Computed values

high-temperature clinoenstatite (magnesium metasilicate), native Si interstitial (Si_i), under the most favorable growth conditions for the defect | r2SCAN with HSE06 band edges (remark: further charges may be stable) | E_f(q = +3, E_F = E_VBM): -4.82 eV | E_f(q = +2, E_F = E_VBM): -2.42 eV | E_f(q = +1, E_F = E_VBM): 2.13 eV | E_f(q = 0, E_F = E_VBM): 6.26 eV
MgAl2SiN4 in I-42m, holes | HSE06 + spin-orbit coupling | Seebeck coefficient at 900 K and a carrier concentration of 1e+18 cm⁻³: 870 μV K⁻¹ | Seebeck coefficient at 900 K and a carrier concentration of 1e+19 cm⁻³: 672 μV K⁻¹ | Seebeck coefficient at 900 K and a carrier concentration of 1e+20 cm⁻³: 474 μV K⁻¹ | Seebeck coefficient at 900 K and a carrier concentration of 1e+21 cm⁻³: 276 μV K⁻¹
Bi3B6O14 in P1 | r2SCAN shifted to the HSE06 gap | calculated absorption onset energy minus bandgap: 0.29 eV | energy at which direct absorption first reaches 10 per micrometre: 1.09 eV | direct absorption coefficient at 589 nm: 10 per μm | ideal solar conversion efficiency of a 0.5 micron thick PV cell without phonon-assisted absorption: 20.6 %
wurtzite BAs in P63mc | r2SCAN, harmonic | lowest optical phonon frequency ω_opt(Γ) in r2SCAN (< 0 if imaginary): 139 cm⁻¹ | max. phonon frequency at q = 0 (r2SCAN, without NAC): 708 cm⁻¹ | r2SCAN minimum phonon frequency ω_min over cell-doubling modes (< 0 if imaginary): 111 cm⁻¹ | r2SCAN imaginary soft-mode frequency (most negative value, 0 if none): 0 cm⁻¹ | maximum phonon frequency (r2SCAN): 727 cm⁻¹ | first moment of the normalized r2SCAN phonon density of states: 439 cm⁻¹; vs expt.: BAs (zinc blende, F-43m): highest zone-centre phonon = 698 cm⁻¹ (single crystal, 294 K, Raman spectroscopy)
beta-Ti3Au in Pm-3n | r²SCAN | plasma energy ħω_p: 2.62 eV | rms Fermi velocity ⟨v_F²⟩^(1/2): 2.24 ×10⁵ m/s | λ × ρ_0: 17.1 ×10⁻¹⁶ Ω m²
Cu3FeS4 in I-42m | r²SCAN | bulk modulus B: 85 GPa
rock-salt CaTe in Fm-3m, (100) surface, ending in CaTe over CaTe | r2SCAN+rVV10 | outward relaxation of surface Ca atoms relative to the slab center: -0.11 Å | outward relaxation of surface Te atoms relative to the slab center: 0.08 Å
CaScTaAu2 in I-4m2 | GGA-PBEsol | stiffness matrix element C33: 131.6 GPa | stiffness matrix element C44: 24.39 GPa | direction-averaged Drude plasma frequency: 1.509 eV | intraband plasma energy for polarisation parallel to the basal plane: 1.434 eV | Drude ħω_p (c-axis component): 1.649 eV | direction-averaged ρλ: 41.79 10⁻¹⁶ Ω m²
Fe3NiB2 in Fmm2 | GGA-PBEsol | atomic volume: 8.7 Å³/atom
La3NiPd in C2/m | r²SCAN | average Bader charge of La: 0.95 e | average Bader charge of Ni: -1.22 e | average Bader charge of Pd: -1.62 e
KLi2AsSe4 in I-42m, Mo-on-As substitution (Mo_As) | r2SCAN+rVV10 with HSE06 band edges (remark: further charges may be stable) | charge-state transition level (1+/0) referenced to the VBM: 1.03 eV | donor ionization energy (1+/0): 0.76 eV
Sr4Te3Se in P2/c, temperature: 300 K | r2SCAN+rVV10 | a-axis κ_ph within one 100 nm crystallite: 3.8 W/mK | phonon thermal conductivity in the b direction inside one 100 nm grain: 3.4 W/mK | c-axis κ_ph within one 100 nm crystallite: 3.7 W/mK
F-43m AgI(100) on I-42d CuInTe2(001), fit 3 | r2SCAN+rVV10 | min. cross-interface atomic distance: 2.70 Å
Cr2Rh3Ir3 in Pmmm | r2SCAN + spin-orbit coupling | magneto-crystalline anisotropy energy density K_MCA: 1.54 MJ/m³ | magnetocrystalline anisotropy energy: 0.53 meV per magnetic atom | anisotropy field B_a: 13 T | hardness parameter κ: 4.57 | BH_max limit: 19 kJ/m³ | spin magnetization: 0.31 T
ZrMoSe3Te in P3m1, P = 2 GPa | r2SCAN+rVV10 | a-axis lattice constant: 3.478 Å | c: 13.11 Å | ρ: 6.669 g/cc | ⟨d_NN⟩: 2.638 Å | minimum first-shell distance around Mo: 2.565 Å | distance from Mo to its farthest first-shell neighbor: 2.567 Å
BaSc2Sb2O in P4/mmm | r²SCAN | plasma frequency: 1.8 eV | Fermi-surface rms of the electron group velocity: 0.47 ×10⁶ m/s | logarithmic moment ω_ln of the Eliashberg function: 21 meV | coupling-weighted RMS phonon energy: 28 meV | product λ⟨ω²⟩ of electron-phonon coupling strength and mean-square phonon energy: 120 meV² | phonon energy at 50% of the integrated e-ph coupling strength λ: 22 meV
Zn2Ga3MoO8 in P4_322 | r²SCAN | formation energy per atom: -1.94 eV atom⁻¹
CuCd2InS4 in Cm | HSE | calculated lowest direct bandgap: 1.11 eV | ρ: 4.68 g/cc | energy relative to competing phases: 33 meV/atom
KGe2Cl5 in I4/mcm | r2SCAN+rVV10 | energy above the hull (EAH): 8 meV/atom | cohesive energy (E_coh): 3.27 eV atom⁻¹ | ρ: 2.95 g/cc
Ag2Mo3OSe6 in P-62m | r²SCAN | DOS at E_F: 0.087 per eV per atom
LuZrCu2Ga2 in P-6m2 | PET-MAD-S 1.6 (machine-learned potential) | frequency of the lowest Γ-point optical mode (negative values denote imaginary frequencies): 99.61 cm⁻¹
TiMnRhGe in F-43m | HSEsol | frequency of the lowest Γ-point optical mode (negative values denote imaginary frequencies): 227.8 cm⁻¹
(102)-oriented Sc2GeS4 surface in Pnma, terminated by Ge over 2 S | r²SCAN | outward relaxation of surface Ge atoms relative to the slab center: -0.61 Å
Ba2Zn6Ga3 in P-62m | r²SCAN | absorption cross section per particle volume (C_abs/V) for a small sphere immersed in water, 400 to 700 nm: 16 μm²/μm³ | absorption cross section per particle volume (C_abs/V) for a small sphere immersed in water, 700 to 1350 nm: 5.8 μm²/μm³
WAlB4 in Immm | r²SCAN | lightness (L*): 70 | redness (a*): 2 | yellowness (b*): -1 | metric chroma C*_ab: 2
LaScPd2Ga2 in P-3m1 | GGA-PBEsol | formation energy per atom: -0.86 eV atom⁻¹
Cs2RbNpBr6 in P2_1/c, 237Np Mössbauer spectrum | r²SCAN | neptunium isomer shift referenced to NpAl2: 29 mm/s
BaAu2Al4 in Pnma | r²SCAN | formation energy per atom: -0.55 eV atom⁻¹
Y2NiTiO6 in P2_1/c, temperature: 300 K | r2SCAN+U | a-axis κ_ph within one 100 nm crystallite: 3.5 W/mK | phonon thermal conductivity in the b direction inside one 100 nm grain: 3.5 W/mK | c-axis κ_ph within one 100 nm crystallite: 3.5 W/mK
Cs2HgPuBr6 in Pmmn | r2SCAN+U | magnitude of the Pu spin magnetic moment with spin-orbit coupling: 3.89 Bohr magnetons
Ca3Pt4Ge4 in Immm | r²SCAN | Ca 3d partial density of states at the Fermi level per eV per Ca atom: 0.30 | Pt 5d partial density of states at the Fermi level per eV per Pt atom: 0.29 | Ge 4s partial density of states at the Fermi level per eV per Ge atom: 0.019 | Ge 4p partial density of states at the Fermi level per eV per Ge atom: 0.52
Y2CoAuAl4 in Amm2 | r²SCAN | free-carrier plasma energy without interband screening: 3.61 eV | smallest principal Drude plasma energy ħω_p: 2.48 eV | energy of the lowest plasmon mode: 14.90 eV | total solar absorptance of an opaque surface: 45 % | visible transmittance T_vis at a film thickness of 10 nm: 23 % | hyperbolic window width: 0.00 eV